First-principles data

* tetragonal Ca2PdPt4Si3 (P-4m2): r2SCAN electrons per atom (filled shells, Pd 4d) 9.4, band centre from the Fermi level (filled shells, Pd 4d) -2.99 eV, electrons per atom (filled shells, Pt 5d) 9.1, band centre from the Fermi level (filled shells, Pt 5d) -4.14 eV, electrons per atom (filled shells, Si 3p) 3.0, band centre from the Fermi level (filled shells, Si 3p) -4.19 eV
* cubic Ba2MgSeO6 (Fm-3m): HSE06 computed least direct gap 2.66 eV, computed band gap with spin-orbit coupling 2.65 eV
* hexagonal Au2InGa2 (P6_3/mmc), uniaxial strain ∥ [0001]: +3%: r2SCAN lattice constant a 4.179 Å, lattice constant c 13.48 Å, density 10.56 g/cm³, mean distance to the nearest neighbour 2.671 Å, shortest distance from Au to its first shell of neighbours 2.626 Å, longest distance from Au to its first shell of neighbours 3.033 Å [experiment: unstrained Au2InGa2 (P63/mmc): a = 4.205, c = 12.967 Å (powder X-ray diffraction)]
* TaNb3Ir4 (Pmma): r2SCAN reflectance (450 nm) 56 %, reflectance (550 nm) 53 %, reflectance (633 nm) 53 %, reflectance (650 nm) 53 %
* monoclinic Ta2Nb4C3As3 (C2/c): r2SCAN electrons per atom (filled shells, Ta 5d) 3.9, electrons per atom (filled shells, Nb 4d) 4.1, band centre from the Fermi level (filled shells, Nb 4d) -3.80 eV, electrons per atom (filled shells, C 2p) 3.2, band centre from the Fermi level (filled shells, C 2p) -4.92 eV, electrons per atom (filled shells, As 4s) 1.5
* RhIrZn2 (Cm), 193Ir Mössbauer spectrum: r2SCAN isomer shift against Ir metal (Ir) -0.15 mm/s
* SbSiTe3 (R-3): HSE06, on the structure from r²SCAN, of the electrons alone, at long wavelengths refractive index in HSE06 3.629, birefringence in HSE06 1.271
* hexagonal Na3Eu3Bi2Sb (P-62m): r²SCAN+rVV10 mean Bader charge (Na) 0.77 e, mean Bader charge (Eu) 1.24 e, mean Bader charge (Bi) -1.96 e, mean Bader charge (Sb) -2.10 e
* RbLi2InBrCl5 (P1): PBEsol static dielectric constant 7
* trigonal TaSn4S10 (P-3m1): HSE06 density of states within about 0.4 eV of the Fermi level 0.107 states/eV per atom
* tetragonal V3WMo4 (P4/mmm): r2SCAN interband ε2 (3 eV) 21, interband ε2 (5 eV) 16
* I-43d Sc4C3(100) on I4/mmm Ca2ZnN2(001): r²SCAN+rVV10 with HSE06 band edges valence offset (film less substrate) 1.37 eV, conduction offset (film less substrate) 0.745 eV
* monoclinic NiPd2Sb4 (C2/m): r2SCAN elastic constant (C44) 45.7 GPa, elastic constant (C55) 35.3 GPa, elastic constant (C66) 39.3 GPa, elastic constant (C15) -17.1 GPa, elastic constant (C25) 10.1 GPa, elastic constant (C35) 10.4 GPa
* rhombohedral Na2AgSnCl6 (R3): r²SCAN+rVV10 mean Bader basin volume (Na) 9.4 Å³, mean Bader basin volume (Ag) 18.6 Å³, mean Bader basin volume (Sn) 17.1 Å³, mean Bader basin volume (Cl) 31.9 Å³
* delafossite YCuO2 (R-3m), Y vacancy, in the growth that favours it most: r²SCAN with HSE06 band edges (remark: further charges may be stable) formation energy with Fermi level at valence band top (charge -2) 5.95 eV, formation energy with Fermi level at valence band top (charge -3) 7.44 eV
* pseudo-scheelite caesium perrhenate: r²SCAN + spin-orbit coupling valence spin splitting 0.00 meV, valence spin splitting coefficient α 0.00 eV Å, conduction spin splitting 0.00 meV, conduction spin splitting coefficient α 0.00 eV Å